DFT results

We ran HSE06 on SrTaO2N [Pc] and found that its theoretical E_g (direct) is 2.66 eV, its theoretical E_g^SOC is 2.61 eV and its theoretical spin-orbit-corrected direct band-gap energy is 2.61 eV. Experimentally, SrTaO2N (tetragonal perovskite, I4/mcm) has a band gap of 2.1 eV (powder, diffuse reflectance). We ran r2SCAN+rVV10 on tetragonal Tl2TiI5Br [I4mm] and found that its theoretical E_g (direct) is 0.79 eV and its theoretical E_g^SOC is 0.62 eV. When Zn2TiO4 [P4322] is calculated with HSE06, the theoretical E_g (direct) is 4.17 eV. In the lab, Zn2TiO4 (cubic inverse spinel, Fd-3m) shows an optical gap of 3.44 eV (direct Tauc plot, phase assigned within multiphase powder, diffuse reflectance Tauc plot). When monoclinic Y2AtCl2 [C2/m] is calculated with HSE06, the theoretical E_g (direct) is 1.28 eV, the theoretical E_g^SOC is 1.09 eV and the theoretical spin-orbit-corrected direct band-gap energy is 1.26 eV. When monoclinic ZnSb2F8 [C2/m] is calculated with r2SCAN+rVV10, the theoretical E_g (direct) is 4.84 eV and the theoretical E_g^SOC is 4.75 eV. We ran HSE06 on Cl2O [Imm2] and found that its theoretical E_g (direct) is 2.17 eV. We ran HSE06 on triclinic C12H16FeN2O8 [P-1] and found that its theoretical E_g (direct) is 2.19 eV. When monoclinic InAl3N4 [Cm] is calculated with r2SCANh, the theoretical E_g (direct) is 3.50 eV, the theoretical E_g^SOC is 3.50 eV, the density ρ is 4.53 g cm⁻³ and the decomposition energy ΔE_d (compound minus competing phases) is 86 meV atom⁻¹.